Computed values

Compound  Symmetry  System  Theory  Result  measured
HfZn3  Fm-3m  -  PET-OMat-S (machine-learned potential)  lowest zone-centre optic mode frequency (negative when imaginary) 117.3 cm⁻¹  -
zinc-blende BeS  F-43m  +1.5% uniaxial strain along [111]  PET-OMAD-S (machine-learned potential)  lowest zone-centre optic mode frequency (negative when imaginary) 557.8 cm⁻¹  -
MgZn₂Se₃  #119  -  PBEsol  lowest zone-centre optic mode frequency (negative when imaginary) 59.11 cm⁻¹; ε_∞ (isotropic average) 6.377; directionally averaged lattice thermal conductivity κ_L at 300 K 11.91 W m-1 K-1; κ_L (⊥ c, 300 K) 13.27 W m-1 K-1; average lattice thermal conductivity of the isotopically pure crystal at 300 K 12.39 W m-1 K-1; static refractive index n(0) averaged over directions 2.525  MgZn2Se3 (alloy, P63mc): thermal conductivity = 2.287 W/(m K) (295 K, photopyroelectric calorimetry)
gamma-TiAl  -  (001) plane strained biaxially by -1.5%  PET-OMAD-S (machine-learned potential)  lowest zone-centre optic mode frequency (negative when imaginary) 271.9 cm⁻¹  -
diamond (C)  -  ε_[001] = +0.8%, uniaxial  GFN1-xTB (tight binding)  lowest zone-centre optic mode frequency (negative when imaginary) 1312 cm⁻¹  -
AlB2-type TiB₂  -  ε_[1-100] = -2.4%, uniaxial  PBEsol  lowest zone-centre optic mode frequency (negative when imaginary) 519.4 cm⁻¹; EPC constant λ 0.103; electronic mean free path ℓ at 300 K 43.90 nm  -
CaC₂  #139  (100) in-plane biaxial strain of +2.4%, no out-of-plane cell relaxation  PBEsol  lowest zone-centre optic mode frequency (negative when imaginary) 219.9 cm⁻¹  -
TiSiCN  P4/mmm  -  PBEsol  lowest zone-centre optic mode frequency (negative when imaginary) -249.7 cm⁻¹  -
NiCuZn2  Pmmm  +2.4% biaxial strain in the (010) plane  PET-OMat-S (machine-learned potential)  lowest zone-centre optic mode frequency (negative when imaginary) 137.2 cm⁻¹  -
CoCuAl₃  #156  -  EAM (force field)  lowest zone-centre optic mode frequency (negative when imaginary) 106.6 cm⁻¹  -
Ga₂Al₂P₃Cl₃  #5  -  PBEsol  lowest zone-centre optic mode frequency (negative when imaginary) 79.33 cm⁻¹  -
AlB2-type TaB₂  #191  [1-100], [0001] shear strain component = +1.8%  PBEsol  lowest zone-centre optic mode frequency (negative when imaginary) 407.3 cm⁻¹; EPC constant λ 0.866; electronic mean free path ℓ at 300 K 6.586 nm  -